According to LDA, tetragonal dilithium peroxide in #136 has a volume of 9.4 Å³/atom. In the lab, LiO (P63/mmc) shows a volume of 8.47 Å³/atom (diffraction).
According to r2SCAN, orthorhombic Pt$_{2}$Pb$_{4}$Sb$_{2}$O$_{13}$ in #44 has a CBM effective mass of 0.34 m₀.
According to vdW-DF, trigonal ordered Ga$_{0.5}$Al$_{0.5}$Te$_{0.125}$Se$_{0.875}$ in #156 has a theoretical smallest direct gap of 1.249 eV.
At the r2SCAN+rVV10 level, monoclinic Y$_{4}$SbAsTe$_{2}$ in #10 shows a rigidity modulus of 42.3 GPa, an elastic modulus (E) of 106 GPa, a Poisson's ratio of 0.25, a D$_{calc}$ of 5.98 g/cc, a bulk modulus of 69.7 GPa and a universal anisotropy index (5G_V/G$_{R}$ + K$_{V}$/K$_{R}$ − 6) of 1.2.
At the r2SCAN+U+rVV10 shifted to the HSE06 gap level, monoclinic Fe(NH$_{3}$)$_{2}$C$_{2}$O$_{4}$ in #15 shows a static index of refraction (electronic only) of 1.59, an ε$_{∞}$ of 2.52, a n(589 nm) of 1.63, a long-wavelength birefringence of 0.134, a birefringence (λ = 589 nm) of 0.182 and an absorption threshold for vertical transitions at α = 1 μm⁻¹ of 2.71 eV.
At the HSE06 level, HfAl4C4 in P-3m1 shows a theoretical band gap of 0.00 eV.
At the PET-OMat-S (machine-learned potential) level, tetragonal ZrVS$_{4}$ in #82 shows a lowest Γ-point phonon frequency excluding acoustic modes (imaginary reported as negative) of 63.17 cm^-1.
At the HSE06 level, orthorhombic KVO$_{6}$S in #19 shows a theoretical minimum direct energy gap of 3.27 eV and a theoretical fundamental gap including spin–orbit effects of 3.27 eV.
At the rev-vdW-DF2 level, trigonal Mo$_{2}$TiSSe$_{5}$ in #156 shows a theoretical band gap of 0.00 eV.
At the HISS level, orthorhombic GaHg$_{2}$PtGd$_{4}$ in #47 (-0.75% uniaxial strain along [010]) shows a theoretical band gap of 0.00 eV.
According to r2SCAN, orthorhombic yttrium orthoscandate in #62 (at 300 K) has a median mean free path Λ of thermal energy carriers of 30 nm, a thermal-conductivity-weighted median phonon group velocity of 3.8 km s⁻¹ and a median lifetime of the phonons responsible for heat conduction of 6.7 ps.
At the r2SCAN+rVV10 level, monoclinic IrAuTe$_{4}$ in #10 shows an elastic constant C$_{46}$ of -12.7 GPa.
At the r2SCAN+rVV10 level, F-43m BeTe(110) on I4/mmm Ca4Bi2O(001) shows a work per unit area to separate the interface into two free surfaces of 0.254 J m⁻², a minimum interfacial distance of 3.39 Å and a dipole-induced potential shift at the interface of -0.174 eV.
At the HSE06 level, FeCr(PO4)2 in P21/m shows an ε$_{∞}$ of 3.53, a refr. index of 1.88, a double refraction of 0.059, a normal-incidence reflectivity from ε$_{∞}$ of 0.093 and an electronic polarizability of 14.5 Å³ per formula unit.
According to r2SCAN+rVV10, triclinic C$_{11}$H$_{11}$BrN$_{2}$O$_{2}$S in #2 has a C–Br nearest-neighbor distance of 1.87 Å.
According to r2SCAN, RhIrB in P21/m has a worst-axis resistivity scaling figure of merit ρ$_{0}$ × λ of 11.3 ×10⁻¹⁶ Ω m².